[r2SCAN+rVV10] rhombohedral PaSc3Tl3S8 (space group R-3m): rms displacement along one axis at 0 K (Tl) = 0.046 Å, rms displacement along one axis at 0 K (Sc) = 0.048 Å, rms displacement along one axis at 0 K (Pa) = 0.032 Å, rms displacement along one axis at 0 K (S) = 0.053 Å
[r2SCAN meta-GGA] rhombohedral Zr2BTe (space group R-3m): resistivity times mean free path, ρλ (in the basal plane) = 11.71 10⁻¹⁶ Ω m², resistivity times mean free path, ρλ (along c) = 148.0 10⁻¹⁶ Ω m²
[r2SCAN meta-GGA] (1 1 -1) monoclinic WO3 surface (space group Cc) (remark: may be polar): surface energy = 0.6 J/m²
[DFT (PBEsol)] orthorhombic B2NP (space group Pmc2_1): energy of formation = -0.4 eV per atom
[r2SCAN+rVV10] monoclinic ScTm2Tl3Te6 (space group C2/m) (remark: 4f levels left out): energy above hull = 2 meV/atom, density = 7.49 g/cm³, formation energy with spin-orbit coupling = -1.126 eV/atom
[r2SCAN meta-GGA] tetragonal ordered Zr0.2Ti0.8Fe (space group P4/mmm): states at the Fermi level = 0.67 per eV per atom
[HSE06 hybrid DFT] tetragonal ordered Zr0.5Ti0.5FeIrGa (space group P-4m2): calculated band gap = 1.3 eV
[r2SCAN meta-GGA] rhombohedral Co8TaZr3 (space group R3m): electrons per atom (filled shells, Zr 4d) = 3.2, band centre from the Fermi level (filled shells, Zr 4d) = -2.65 eV, electrons per atom (filled shells, Ta 5d) = 4.1, band centre from the Fermi level (filled shells, Ta 5d) = -2.57 eV, electrons per atom (filled shells, Co 3d) = 7.8, band centre from the Fermi level (filled shells, Co 3d) = -2.57 eV
[r2SCAN+U] MgNi2O4 (space group I41/a), at 300 K: lattice thermal conductivity (a) = 22 W/(m K), lattice thermal conductivity (b) = 22 W/(m K), lattice thermal conductivity (c) = 24 W/(m K)
[r2SCAN with HSE06 band edges] cubic Ti2Tm2O7 (space group Fd-3m), thulium-on-titanium antisite defect (Tm_Ti): emission width at 300 K (electron capture at charge 0) = 0.64 eV
[r2SCAN+rVV10] monoclinic NbAs2 (001)/orthorhombic Ru2Si (001): work of separation = 3.73 J/m², shortest distance across = 2.40 Å, contact potential = -0.65 eV
[r2SCAN+rVV10] trigonal Bi6PtPd2 (space group P-31m): mean Bader basin volume (Pd) = 20.6 Å³, mean Bader basin volume (Pt) = 26.1 Å³, mean Bader basin volume (Bi) = 28.7 Å³
[r2SCAN+U] tetragonal CoNa2P2O7: energy above hull = 11 meV/atom, density = 3.01 g/cm³
[r2SCAN with HSE06 band edges] monoclinic Bi10O24Se3 (space group C2), bismuth-site zirconium (Zr_Bi), equilibrated with the material's decomposition phases, lattice site 4c (0.08, 0.5, 0.59): formation energy with Fermi level at valence band top (charge +1) = -0.76 eV, formation energy with Fermi level at valence band top (charge 0) = 1.87 eV, formation energy with Fermi level at valence band top (charge -1) = 3.29 eV
[r2SCAN meta-GGA] Th2Pa2O9 (space group P-3m1): net moment = 0.0 μB per atom
[HSE06 hybrid DFT] WMoSe4 (space group P-6m2), Se on Mo's site (remark: further charges may be stable): transition level above valence band (0/-1) = 0.72 eV, transition level below conduction band (0/-1) = 0.70 eV
[PBE0] baddeleyite (ZrO2): energy of formation = -3.6 eV per atom [measured: formation enthalpy -1094.8 kJ/mol, or -3.7824 eV/atom (monoclinic, 298 K)]
[r2SCAN meta-GGA] half-Heusler SnAuSc (space group F-43m), neutral gold monovacancy (V_Au), Au-rich growth conditions: unrelaxed formation energy = 2.60 eV
[r2SCAN meta-GGA] orthorhombic CrB: states at the Fermi level = 0.53 per eV per atom
[Boltzmann equation in r2SCAN+U] MnPa4O10 (space group I4/m) (remark: without scattering by electrons or spins; metallic, and in good metals electrons carry most of the heat; the lattice part leaves out scattering by electrons, so may be too high): ratio of the best direction's lattice thermal conductivity to the worst's at 300 K by the Boltzmann equation in r2SCAN+U = 1.12, lattice thermal conductivity in its worst direction at 300 K by the Boltzmann equation in r2SCAN+U = 4.88 W/(m K), mean lattice thermal conductivity in r2SCAN+U at 300 K = 5.08 W/(m K)
[r2SCAN+rVV10] zircon-type GdVO4 (110)/4H SiC (10-10): work of separation = 1.88 J/m², shortest distance across = 1.64 Å, interface dipole = -0.44 eV
[r2SCAN meta-GGA] cubic PtCo3N (space group Pm-3m): absorption of a small sphere in water (400 to 700 nm) = 15 μm²/μm³, absorption of a small sphere in water (700 to 1350 nm) = 4.1 μm²/μm³
[r2SCAN meta-GGA] hexagonal Pd3Mg2La3 (space group P6_3/mcm): states at the Fermi level per eV per atom of its element (La 5d) = 1.19, states at the Fermi level per eV per atom of its element (La 4f) = 0.11, states at the Fermi level per eV per atom of its element (Pd 4d) = 0.13
[r2SCAN meta-GGA] Pd2MnIn (space group Fm-3m) (remark: the magnetic order is undecided): largest atomic moment = 4.22 μB, magnetisation = 0.80 T, size of the spin polarisation at Fermi level = 18 %, lead of parallel spins over the best other order = 1 meV per magnetic atom [measured: ordered moment 4.3 μB (powder, for Mn, neutron diffraction)]
[r2SCAN meta-GGA] cubic GaZnIrSc (space group F-43m): net moment = 0.0 μB per atom
[DFT-LDA] (1 0 0) orthorhombic Ti2ZrGeO8 surface (space group Cmm2), 9.7 Å thin film: surface ionization energy = 7.7 eV
[r2SCAN meta-GGA] monoclinic Zn2HgSe3 (space group Cc): shear modulus = 23 GPa, Young's modulus = 62 GPa
[r2SCAN+rVV10] arsenolamprite (As): bulk modulus = 32 GPa [measured: As (R-3m): bulk modulus 63.1 GPa (298 K)]
[DFT (PBEsol)] hexagonal MnB2 (space group P6/mmm), +2.4% strain along the [0001] axis, no transverse cell relaxation: uniaxial stress, positive in tension = 7.842 GPa
[r2SCAN+rVV10] tetragonal BiOF (001)/kesterite Cu2ZnGeTe4 (001): work of separation = 0.44 J/m², shortest distance across = 1.93 Å
[r2SCAN meta-GGA] tetragonal MoB: absorption of a small sphere in water (400 to 700 nm) = 15 μm²/μm³, absorption of a small sphere in water (700 to 1350 nm) = 3.6 μm²/μm³
[r2SCAN+rVV10] B2 AlCo: volume = 11 Å³ per atom